Compound; Space group; Case; expt.; Functional; Remark; Result
Sr2OIBr; Ima2; +0.75% biaxial strain in the (100) plane; -; PBEsol; -; mean atomic volume 29 Å³ per atom
YIn₄; Imma; -; -; r2SCAN; -; "unscreened free-carrier plasma energy ħω_p 4.34 eV; minimum unscreened plasma energy over polarizations 4.22 eV; first (lowest) plasmon energy 11.89 eV; quasi-static Q_LSPR (−ε_1/ε_2) at 633 nm 0.67; total solar absorptance of an opaque surface 25 %; daylight transmission at 10 nm thickness 14 %"
Hf₂TiSe₃Te₃; P3m1; -; -; rVV10; -; lowest zone-center optical phonon frequency (negative if imaginary) 18.14 cm⁻¹
Cs₂Se₃; Cmc2₁; -; -; r2SCAN+rVV10 and r2SCAN; -; "stiffness coefficient c11 22.8 GPa; stiffness coefficient c12 13.7 GPa; stiffness coefficient c13 8.3 GPa; stiffness coefficient c22 25.7 GPa; stiffness coefficient c23 10.0 GPa; stiffness coefficient c33 20.9 GPa"
LaRhGe2; Cmcm; (001) surface, 4.3 Å film; -; HISS; -; DOS near E_F (about ±0.2 eV) 0.639 states/eV per atom
MgIn2O4; Pnma; -; -; r2SCAN; without LO-TO splitting; ω_max(Γ) 700 cm⁻¹
RbYVBr6; P-31c; -; -; r2SCAN+U+rVV10; -; hole effective mass in the ab plane 40 mₑ
(011) K₂Cu₇ZnS₆ surface; Cmm2; -; -; the study of adsorption in HSE06+D4 (starting from r2SCAN's structures); -; HSE06+D4 adsorption energy of hydrogen -0.41 eV
LaMg₂AuSn; I4mm; -; -; r2SCAN; -; "ω_p 3.5 eV; ⟨v_F²⟩^(1/2) 0.53 ×10⁶ m/s; logarithmic moment ω_ln of the Eliashberg function 10 meV; Allen–Dynes root-mean-square phonon frequency ω_2 15 meV; EPC constant λ × second moment of the phonon energy ⟨ω²⟩ 74 meV²; phonon energy ħω where cumulative λ(ω) reaches λ/2 8.7 meV"
CsNiO₂; P1; -; -; r2SCAN+U; -; volumetric mass density 4.39 g cm⁻³
Zn₅S₂Se₃; Imm2; +2.4% uniaxial strain parallel to [010]; ZnS0.4Se0.6 (alloy, F-43m): band gap = 2.83 eV (film, optical transmittance); HSE06; -; calculated electronic band gap 2.6 eV
Na5FeCl8; Cmmm; -; -; HSE06; -; calculated smallest direct gap 3.24 eV
BaGaPO; P3m1; -; -; r2SCAN; -; calculated smallest direct gap 2.03 eV
NaAuUSe₃; Cmcm; -; -; r2SCAN+rVV10; -; absolute value of the spin moment μ_S at the U site (SOC included) 1.94 μ_B
BaCo2O4; Pmmn; -; -; r2SCAN+U; -; "energy above the ground-state hull 14 meV per atom; volumetric mass density 6.14 g cm⁻³"
CaPd₄Zn₈; I4/mmm; -; -; r2SCAN; -; formation enthalpy -0.5 eV per atom
non-crystalline SiO2–La2O3–Nb2O5–Al2O3 (60.1 mol% SiO2, 16.8 mol% La2O3, 13.3 mol% Nb2O5, 9.8 mol% Al2O3); -; -; -; r2SCAN+rVV10; a learned potential made the glass; "gravimetric density 4.002 g cm⁻³; elastic modulus 73.3 GPa; cation coordination number (mean) 5.15; mean bond length ⟨d⟩ 2.023 Å; formation energy -3.19 eV per atom"
rock-salt ScSe; Fm-3m; (001) surface; -; r2SCAN; -; work function 3.1 eV
HfZr₂TiO₈; P-42m; -; -; RS-DDH; -; calculated E_g (direct) 5.418 eV
chalcopyrite TlCuS₂; -; -; -; r2SCAN; -; "average frequency weighted by the Tl partial VDOS 75 cm⁻¹; average frequency weighted by the Cu partial VDOS 115 cm⁻¹; average frequency weighted by the S partial VDOS 241 cm⁻¹"
MgCu₅Zn₂; P4/mmm; -; -; r2SCAN; -; "principal EFG component V_zz at the Mg site -0.05 ×10²¹ V/m²; EFG asymmetry (Mg) 0.00; absolute value of the nuclear quadrupole coupling constant of magnesium 0.223 MHz; max. NQR freq. (Mg) 0.067 MHz"
tetragonal zinc germanium phosphide (100)/α-CdP₂ (100) interface; -; -; -; r2SCAN+rVV10 with HSE06 band edges; -; "VBO (ZnGeP₂ − CdP₂) 0.23 eV; CBO (ZnGeP₂ − CdP₂) -0.02 eV"
Rb₂CuClF₃; Aea2; -; -; r2SCAN with spin–orbit coupling; -; net spin magnetization 0.08 T
MgSn₂Se₄; C2/m; -; -; r2SCAN+rVV10; -; stiffness coefficient c46 6.7 GPa
C₈H₁₇B₁₀NO; P2₁; -; -; r2SCAN+rVV10; -; formation enthalpy -0.1 eV per atom
La₂AlSi₂; P4/mbm; -; -; r2SCAN; -; "shear modulus G 46.8 GPa; Young's modulus E 114 GPa; Poisson ratio 0.22; volumetric mass density 5.05 g cm⁻³; bulk modulus of elasticity 63.1 GPa; elastic anisotropy (universal index) 1.6"
BaTi6O11; Cmc21; -; -; r2SCAN+U; -; "5p orbital population per Ba atom (occupied states) 5.9; occupied Ba 5p band centre relative to the VBM -13.17 eV; 3d orbital population per Ti atom (occupied states) 2.1; occupied Ti 3d band centre relative to the VBM -4.38 eV; 2p orbital population per O atom (occupied states) 5.0; occupied O 2p band centre relative to the VBM -5.07 eV"
2D heterostructure titanium nitride bromide/MoₓW₁₋ₓTe₂ (x = 0.25); -; -; -; r2SCAN+rVV10; unreliable, as it has next to no gap; "interlayer binding energy per unit area 14.48 meV/Å^2; van der Waals gap 3.638 Å; interface dipole 0.792 eV"
CaMnTi₈(PO₄)₁₂; R-3; -; -; r2SCAN+U; -; incompressibility 88 GPa
(001) BaMg₄Zn surface; Pmma; top layer Ba, then 2 Mg; -; r2SCAN; -; half the trace of the surface stress tensor (tensile positive) 0.5 N/m
ScTi₃Fe₈; R3m; -; -; r2SCAN; -; "stiffness coefficient c11 259 GPa; stiffness coefficient c12 81.3 GPa; stiffness coefficient c13 71.2 GPa; stiffness coefficient c33 269 GPa; stiffness coefficient c44 79.0 GPa; stiffness coefficient c14 -14.1 GPa"
MnIn2SnI6; R3; -; -; r2SCAN+U+rVV10; -; "principal EFG component V_zz at the Mn site 0.24 ×10²¹ V/m²; EFG asymmetry (Mn) 0.01; absolute value of the nuclear quadrupole coupling constant of manganese 1.93 MHz; max. NQR freq. (Mn) 0.578 MHz; principal EFG component V_zz at the Sn site 0.75 ×10²¹ V/m²; EFG asymmetry (Sn) 0.17"